DFT results

1. Cs2SrGeCl6 (space group Fm-3m): r2SCAN+rVV10 formation energy -2.11 eV per atom
2. MnBaO₂Cl (space group Cmcm): r2SCAN + spin-orbit coupling magnetic anisotropy constant 0.88 MJ/m³, magnetic anisotropy energy 0.57 meV per magnetic atom
3. C12H9NO3 (space group P-1): r2SCAN+rVV10 shifted to the HSE06 gap refractive index at long wavelengths 1.95, electronic permittivity 3.81, refractive index at 589 nm 2.09, birefringence at long wavelengths 0.918, birefringence at 589 nm 1.129, onset of direct absorption at 1 per μm 2.53 eV
4. RhAuS₂ (space group R-3m), valence-band holes: r2SCAN + spin-orbit coupling (remark: The undoped crystal's own electrons and holes change the coefficient by 10 μV/K or more up to 10¹⁸ per cm³ at 600 K and up to 10¹⁹ at 900 K, and the second set's often at heavier doping and lower temperature too. Those values, of which some even have their sign reversed, hang on the gap, and on giving electrons and holes the same relaxation time. r2SCAN usually makes a gap too narrow. HSE06 gives these bands a gap of 1.53 eV) Seebeck coefficient at 900 K (doping 1e+18 per cm³) -142 μV/K, Seebeck coefficient at 900 K (doping 1e+19 per cm³) 488 μV/K, Seebeck coefficient at 900 K (doping 1e+20 per cm³) 391 μV/K, Seebeck coefficient at 900 K (doping 1e+21 per cm³) 197 μV/K
5. Bi₂MgBa₂ (space group Cmc2₁), bismuth interstitial: r2SCAN+rVV10 with HSE06 band edges (remark: further charges may be stable) transition level above valence band (+2/0) 0.27 eV, transition level below conduction band (+2/0) 0.69 eV, transition level above valence band (0/-1) 0.54 eV, transition level below conduction band (0/-1) 0.41 eV
6. BiTiSrNaO₆ (space group F-43m): HSE06 volume 12.7 Å³ per atom
7. Al₃CuP₂Se₂ (space group P-4m2), copper vacancy, at the defect's most favorable μ limit: r2SCAN with HSE06 band edges formation energy with Fermi level in mid gap 0.08 eV
8. Ru2Si on Ga2AsP(001): r2SCAN interface energy 0.97 J/m²
9. CdSiI₂F₄ (space group I-4): HSE06 calculated band gap 3.71 eV
10. manganese thiochromite (space group P-1): r2SCAN (remark: doubtful) volume 17.5 Å³ per atom [measured: MnCr2S4 (Fd-3m): volume = 18.45 Å³/atom (diffraction)]
11. Na₃Cs₂H₅ (space group C2/m): r2SCAN nearest neighbours (Na–H) 2.22 Å, nearest neighbours (Cs–H) 3.11 Å
12. LaC₂ in contact with c-BN (001): r2SCAN interface energy 3.71 J/m²